Calculations on RuAl2 in Cmcm with HSE06 yield a transverse sound velocity vt of the polycrystalline aggregate of 3.969 km s⁻¹ and a θD^el of 550.3 K. In experiments on RuAl2 (orthorhombic TiSi2 type, Fddd), the Debye temperature is 520 K (ceramic, from elastic constants, ultrasonic pulse echo). With PBEsol, we obtain for CaSrNI in R3m, No. 160 a transverse sound velocity vt of the polycrystalline aggregate of 2.577 km s⁻¹ and a θD^el of 294.9 K. Calculations on AlCuCo4Ni6 in Imm2, No. 44 with EAM (force field) yield a transverse sound velocity vt of the polycrystalline aggregate of 2.766 km s⁻¹ and a θD^el of 409.6 K. Calculations on PtSn2VS7Te in Cm, No. 8 with SevenNet-0 (machine-learned potential) yield a transverse sound velocity vt of the polycrystalline aggregate of 1.659 km s⁻¹ and a θD^el of 193.0 K. With PBEsol, we obtain for ZnC4H4Se2S2 in C2, No. 5 a transverse sound velocity vt of the polycrystalline aggregate of 1.856 km s⁻¹ and a θD^el of 238.0 K. With HSE03, we obtain for Al4FeMn3 in P4/mmm, No. 123 (remark: doubtful: it relaxed to a cell whose proportions differ from the given one's by over 8%) a transverse sound velocity vt of the polycrystalline aggregate of 3.038 km s⁻¹ and a θD^el of 411.0 K. Calculations on Nb2WGe6 in C222 with HSE06 yield a transverse sound velocity vt of the polycrystalline aggregate of 3.708 km s⁻¹ and a θD^el of 487.6 K. Calculations on Al5NP4 in I-4, No. 82 with PBEsol yield a transverse sound velocity vt of the polycrystalline aggregate of 4.561 km s⁻¹ and a θD^el of 578.6 K. With PBEsol, we obtain for GaInAg2O4 in Pmma, No. 51 a transverse sound velocity vt of the polycrystalline aggregate of 2.313 km s⁻¹ and a θD^el of 328.1 K. Calculations on Cd3MgSeTe3 in Amm2, No. 38 with PBEsol yield a transverse sound velocity vt of the polycrystalline aggregate of 1.604 km s⁻¹ and a θD^el of 168.6 K.